Computed values

Calculations on the Hf-Co-Bi compound Hf6CoBi2 in P-62m, hexagonal with PET-OMAD, quasi-harmonic to first order (on a structure that the potential relaxed and DFT didn't) yield a mean linear thermal expansion at 300 K by a learned potential of 4.5 10⁻⁶/K, a thermal expansion along a at 300 K by a learned potential of -9.7 10⁻⁶/K, a thermal expansion along b at 300 K by a learned potential of -9.7 10⁻⁶/K and a thermal expansion along c at 300 K by a learned potential of 32.9 10⁻⁶/K.

Calculations on a sheet of WMoTe4 in Cm (4 layers) with MACE-MPA-0+D3(BJ) (machine-learned potential) yield a cleavage energy of 0.6 J/m².

With DFT (PBE), we obtain for YRe4Si2 (yttrium rhenium silicide) in Cmmm, orthorhombic a formation energy of -0.4 eV per atom.

Calculations on CdI2-type PdTe2 (-2.4% biaxial strain in the (0001) plane) with DFT (PBEsol) yield a resistivity times mean free path, ρλ (in the basal plane) of 12.03 10⁻¹⁶ Ω m², a resistivity times mean free path, ρλ (along c) of 12.35 10⁻¹⁶ Ω m², an energy relative to the unstrained cell of 10.59 meV/atom and a mean in-plane stress, positive in tension of -2.995 GPa.

Calculations on ScTiMo2C4 (scandium titanium molybdenum carbide) in P-3m1, trigonal with r²SCAN with the coupling to phonons yield a Sommerfeld coefficient γ in r2SCAN of 27.15 mJ/(mol K²).

Calculations on the Mg-Zn compound MgZn12 in I4/mmm, tetragonal with DFT (r2SCAN) yield a density of 6.89 g/cm³, an energy above competing phases of 36 meV/atom, a cohesive energy of 1.50 eV/atom and a states at Fermi level of 0.25 per eV per atom.

With hybrid DFT (HSE06), we obtain for PbB2O3F2 in P31m, trigonal a volume of 11 Å³ per atom.

Calculations on YScIn2N4 (yttrium scandium indium nitride) in P4mm, tetragonal with HSEsol yield a theoretical smallest direct gap of 1.665 eV.

Calculations on CoF3 (cobalt fluoride) in C2/c, monoclinic with r²SCAN+U yield a theoretical least direct gap of 2.49 eV.

With an optimally tuned hybrid (PBE-based), we obtain for CsSrBr2Cl in Cmcm, orthorhombic a tuned share of exact exchange at short range of 51.4 % and a spread of the Wannier function that it's tuned on of 1.98 Å².

With r²SCAN+rVV10, we obtain for RhZnSb (rhodium zinc antimonide) in F-43m, cubic a formation energy of -0.3 eV per atom.

Experimentally, GaTe (C2/m) has a volume of 29.94 Å³/atom (diffraction). Calculations on rock-salt GaTe in Fm-3m with DFT (PBEsol) yield a volume of 24 Å³ per atom.